When CdGaAsS (Pmn2₁) (wavelength: 530, thickness: 600, diameter: 10, bias: 0.5, gap: HSE06, bands: semilocal, shift: -0.17) is calculated with AMSET (on r2SCAN's bands) (remark: with an input set by hand), the electron drift mobility in the photodiode is 1188.8 cm²/Vs and the μ_p in the photodiode is 189.3 cm²/Vs.

When a (121)-oriented LuNiRu surface (Imma) (no spin) is calculated with r2SCAN, the E_surf is 2.05 J/m².

When SrWNiP2 (I-4m2) is calculated with r2SCAN, the imaginary part of the interband dielectric function at 3 eV is 9.3 and the imaginary part of the interband dielectric function at 5 eV is 7.0.

When Sr7Sn(BO3)6 (R-3) is calculated with r2SCAN, the G is 40 GPa and the Young's modulus (Y) is 100 GPa.

We ran PBEsol on ordered Zn₀.₅Hg₀.₅Se₀.₅S₀.₂₅Te₀.₂₅ (Pm) and found that its calculated energy band gap is 0.00 eV.

We ran HSE12s on P_Mg in antifluorite dimagnesium germanide (1 in 16) and found that its calculated occupied-unoccupied gap is 0.000 eV.

We ran HSE06 with spin–orbit coupling on Ca₂CuZn₂P₃ (P6₃/mmc) and found that its equilibrium electron-hole pair density of the undoped crystal at 600 K is 1.5e+16 cm⁻³ and its equilibrium electron-hole pair density of the undoped crystal at 900 K is 5.3e+17 cm⁻³.

When AgCu₄In (F4̄3m) is calculated with HSE06, the calculated energy band gap is 0.00 eV.

We ran r2SCAN on Ru₂AlSb (Fm3̄m) and found that its volume-normalized absorption cross section of a small nanosphere in water (400–700 nm) is 12 μm²/μm³ and its volume-normalized absorption cross section of a small nanosphere in water (700–1350 nm) is 7.0 μm²/μm³.

When MgCrVO₄ (Imma) is calculated with r2SCAN, the net magnetic moment μ is 0.14 μB/atom.

We ran r2SCAN with spin–orbit coupling on conduction-band electrons in ordered Cd₀.₅Zn₀.₅Te₀.₅Se₀.₅ (I2₁2₁2₁) and found that its Seebeck coefficient α for a doping density of 1e+18/cm³ at 900 K is -361 μV/K, its Seebeck coefficient α for a doping density of 1e+19/cm³ at 900 K is -180 μV/K and its Seebeck coefficient α for a doping density of 1e+20/cm³ at 900 K is -68 μV/K.

When melt-quenched amorphous Ge₂₈Se₇₂ is calculated with r2SCAN with HSE06's shift (remark: a learned potential made the glass), the refractive index (1550 nm) is 2.457.

We ran r2SCAN+U on K2ZnPu3O12 (P-1) and found that its E_hull is 132 meV/atom and its ρ_calc is 5.74 g/cm³.

When strontium superoxide (P2/m) is calculated with r2SCAN+rVV10, the cell volume per atom is 14.5 A^3/atom.

We ran r2SCAN+U on HfVO₄ (P2/c) and found that its E_f is -3.17 eV atom⁻¹.

We ran HSE06 on Se_Sb in KSb (P2₁/c) (site 4e at 0.32 0.6 0.29) and found that its E(+1/0) - E_VBM is 0.69 eV, its E_CBM - E(+1/0) is 0.54 eV, its E(0/-1) - E_VBM is 0.80 eV and its E_CBM - E(0/-1) is 0.43 eV.

When a (010)-oriented YZrTaN₄ surface (Pnma) is calculated with PBEsol, the E_surf is 1.35 J/m².

We ran r2SCAN on RbZnBP2O8 (P-1) and found that its rms atomic displacement of rubidium per Cartesian direction at 298 K is 0.166 angstrom, its rms atomic displacement of zinc per Cartesian direction at 298 K is 0.106 angstrom, its rms atomic displacement of boron per Cartesian direction at 298 K is 0.095 angstrom, its rms atomic displacement of phosphorus per Cartesian direction at 298 K is 0.092 angstrom and its rms atomic displacement of oxygen per Cartesian direction at 298 K is 0.116 angstrom.

We ran r2SCAN+rVV10 on Cs₃Pb₂Cl₄F₃ (Imm2) and found that its average volume of cesium atoms by Bader partitioning is 38.9 Å3, its average volume of lead atoms by Bader partitioning is 23.4 Å3, its average volume of chlorine atoms by Bader partitioning is 36.0 Å3 and its average volume of fluorine atoms by Bader partitioning is 18.3 Å3.

We ran r2SCAN on Cu2HgSiSe4 (I-42m) and found that its bulk modulus K is 67 GPa.

We ran r2SCAN on the (110) surface of TiPt2 (Immm) and found that its E_surf is 1.74 J/m².

We ran PET-OMAD-S+D3(BJ) (machine-learned potential) on elemental sulfur (C222₁) and found that its cell volume per atom is 21.4 A^3/atom. Measurements on S (Fddd) find a volume of 25.32 Å³/atom (diffraction).

We ran r2SCAN+rVV10 on In₄SbSe₃ (I4/mmm) and found that its E_f is -0.48 eV atom⁻¹.

We ran PBEsol on ordered ZnSe₀.₅Te₀.₅ (P3m1) (at 1 GPa) and found that its minimum optical phonon frequency ω_min at the Γ point (imaginary modes negative) is 27.31 cm⁻¹.